Computed values

Within DFT (r2SCAN), AuPtY in Cmcm is found to have a states at the Fermi level of 0.49 per eV per atom.

Within BEEF-vdW, A15 SnNb3 in Pm-3n is found to have a formation energy of -0.15 eV per atom. In experiments on NbSn0.3333 (alloy, Pm-3n), the formation enthalpy is -21.59 kJ/mol (298 K, Knudsen effusion mass spectrometry at high temperature).

Within r2SCAN+U, KTlUI6 in P-31c is found to have an energy above hull of 30 meV/atom and a density of 4.61 g/cm³.

Within r2SCAN with HSE06 band edges, ErAs on InAs(001) (remark: this method failed a lab check: a barrier's change between two contacts on one III–V crystal; this method failed a lab check: a barrier's change between two nitrides or other such compounds on Si or Ge; 4f levels left out) is found to have an electron barrier of -0.12 eV and a hole barrier of 0.37 eV.

Within r2SCAN+U, Ti2CoBa4O10 in Cmce is found to have a nearest neighbours (Ti–O) of 1.81 Å, a nearest neighbours (Co–O) of 1.88 Å and a nearest neighbours (Ba–O) of 2.66 Å.

Within DFT (r2SCAN), GaCu2Ba in P63/mmc is found to have a mean Bader basin volume (Ba) of 30.5 Å³, a mean Bader basin volume (Cu) of 18.5 Å³ and a mean Bader basin volume (Ga) of 22.3 Å³.

Within r2SCAN + spin-orbit coupling, ZnIr2Fe in C2/m is found to have an orbital moments (spins along b, Fe) of 0.086 μB.

Within DFT (r2SCAN), Tb2O7Se2 in P42/ncm is found to have an elastic constant (C11) of 167 GPa, an elastic constant (C12) of 106 GPa, an elastic constant (C13) of 74.5 GPa, an elastic constant (C33) of 192 GPa, an elastic constant (C44) of 57.9 GPa and an elastic constant (C66) of 61.1 GPa.

Within DFT (r2SCAN), AlGaS3 in R3c is found to have a calculated band gap of 2.06 eV.

Ge–Si–Se glass (30 at.% Ge, 28 at.% Si and 42 at.% Se) was studied in r2SCAN with HSE06's shift (remark: a learned potential made the glass), where its refractive index at 1550 nm equals 3.224.

C8H14O12Sr2 in P21/c was studied in r2SCAN+rVV10, where its highest phonon frequency equals 3640 cm-1, its highest longitudinal phonon frequency at gamma equals 3640 cm-1, its mean phonon frequency equals 1017 cm-1, its Debye temperature of the mean phonon frequency equals 1952 K, its widest phonon gap equals 1320 cm-1 and its zero point energy equals 189.2 meV/atom.

Pd8Sn3 in C2/m was studied in r2SCAN+D3(BJ)-ATM, where its volume equals 16.1 Å³ per atom.

Within r2SCAN+rVV10 with HSE06 band edges, a Cr-on-Cu substitution in In2Cu2Te3S in C2 is found to have a zero phonon line (hole capture at charge 0) of 0.51 eV, a relaxation energy (hole capture at charge 0) of 0.08 eV, an emission peak if radiative (hole capture at charge 0) of 0.43 eV and an emission width at 300 K (hole capture at charge 0) of 0.15 eV.

In2Ni2Mg7 in Immm was studied in DFT (r2SCAN), where its unscreened plasma energy of free electrons equals 5.66 eV, its least unscreened plasma energy over polarisations equals 5.30 eV, its lowest plasmon equals 11.94 eV, its plasmonic quality −ε1/ε2 at 633 nm equals 0.21, its sunlight absorbed by an opaque piece equals 31 % and its daylight through a 10 nm film equals 14 %.

Within DFT (r2SCAN), CaY2Au in Cmcm is found to have a formation energy of -0.45 eV per atom.

Fe3Ti3N in Fd-3m (double counting: fixed, bands: r2scan, kelvin: 600) was studied in r2SCAN+DMFT at 600 K with a fixed double counting, where its magnetic ions' share of the states at the poorer edge of the gap by DMFT, taken as 0 if there is no gap or a wide band sets it equals 0.00 %.

a (130)-oriented InSc6S4 surface in Cmcm (top layer a half-occupied layer of In, then Sc) was studied in DFT (r2SCAN), where its outer atoms move out from slab middle (In) equals -0.03 Å.

a (0001)-oriented Sc2BiCsO6 surface in R-3 was studied in DFT (r2SCAN), where its surface energy equals 0.25 J/m².

In5Pd3Mg2 in Cmc21 was studied in DFT (r2SCAN), where its plasma frequency equals 4.97 eV, its rms Fermi velocity equals 7.41 ×10⁵ m/s, its resistivity times mean free path equals 15.9 ×10⁻¹⁶ Ω m², its lowest plasma frequency equals 3.74 eV, its highest plasma frequency equals 6.13 eV and its resistivity times mean free path along best axis equals 11.4 ×10⁻¹⁶ Ω m².

Within r2SCAN+rVV10, Zn0.42Zr0.3In0.28Ox glass (remark: a learned potential made the glass; this method failed its lab check; its conductivities tend to be low) is found to have a Allen-Feldman thermal conductivity (100 K) of 0.469 W/(m K), a Allen-Feldman thermal conductivity (150 K) of 0.626 W/(m K), a Allen-Feldman thermal conductivity (200 K) of 0.735 W/(m K), a Allen-Feldman thermal conductivity (250 K) of 0.810 W/(m K), a Allen-Feldman thermal conductivity (400 K) of 0.923 W/(m K) and a Allen-Feldman thermal conductivity (500 K) of 0.956 W/(m K).

Within DFT (r2SCAN), Ni9Al2Si in P4/mmm is found to have a volume of 10.8 Å³ per atom.

NpFr3Cl6 in C2/m was studied in r2SCAN+rVV10, where its site moments (Np) equals 3.68 μB.

Ni5Zn4Te3O18 in C2/c was studied in r2SCAN+U (remark: the magnetic order is undecided), where its largest atomic moment equals 1.70 μB, its magnetisation equals 0.00 T and its lead of parallel spins over the best other order equals -4 meV per magnetic atom.

Ca2AgTlBr6 in R3 was studied in hybrid DFT (HSE06), where its calculated band gap equals 4.38 eV.

A self-trapped electron in BaSm2PtO5 in P4/mbm was studied in DFT (r2SCAN), where its trapping energy equals 0.79 eV, its level below conduction band equals 1.91 eV, its distortion energy equals 1.12 eV and its hopping barrier equals 0.46 eV.

The 119Sn Mössbauer spectrum of Pd7SnGe2 in I4/mmm was studied in DFT (r2SCAN), where its isomer shift against CaSnO3 or SnO2 (Sn) equals 1.55 mm/s, its quadrupole splitting (Sn) equals 0.21 mm/s, its field gradient Vzz (Sn) equals -2.55 ×10²¹ V/m² and its field gradient's asymmetry (Sn) equals 0.00.

Y2Ge2O7 in C2/m (+1% biaxial strain in the (001) plane) was studied in hybrid DFT (HSE06), where its lattice constant a equals 7.044 Å, its lattice constant b equals 9.250 Å, its lattice constant c equals 4.913 Å, its density equals 4.625 g/cm³, its mean distance to the nearest neighbour equals 1.840 Å and its shortest distance from Ge to its first shell of neighbours equals 1.746 Å.

Within DFT-PBEsol, C32H34N2O2S2 in P-1 (remark: doubtful: it includes the strain energy of another functional's geometry) is found to have a formation energy of -0.14 eV per atom.

Electrons in CdAl4As4S in R3m was studied in HSE06 + spin-orbit coupling, where its Seebeck coefficient at 600 K (doping 1e+18 per cm³) equals -566 μV/K, its Seebeck coefficient at 600 K (doping 1e+19 per cm³) equals -369 μV/K, its Seebeck coefficient at 600 K (doping 1e+20 per cm³) equals -184 μV/K and its Seebeck coefficient at 600 K (doping 1e+21 per cm³) equals -50 μV/K.

Within r2SCAN+U, CrCaO3 in P-1 is found to have a hole mass (at 18° from b) of 2.1 m_e, a hole mass (at 18° from c) of 5.5 m_e and a hole mass (at 10° from the normal to the bc plane) of 12 m_e.

Sn2ZnNi9 in P4/mmm was studied in DFT (r2SCAN), where its states at Fermi level with spin-orbit coupling equals 0.63 per eV per atom.

Within DD-RSH-CAM, an O vacancy defect in h-InYO3 (Wyckoff site 6c, atomic coordinates 0.31, 0, 0.1) (remark: further charges may be stable) is found to have a zero phonon line (hole capture at charge +1) of 3.71 eV, a relaxation energy (hole capture at charge +1) of 1.15 eV, a mean phonon energy (hole capture at charge +1) of 51 meV, a lower bound on the Huang Rhys factor (hole capture at charge +1) of 22.6, a classical barrier to nonradiative capture (hole capture at charge +1) of 1.43 eV and an emission peak if radiative (hole capture at charge +1) of 2.56 eV.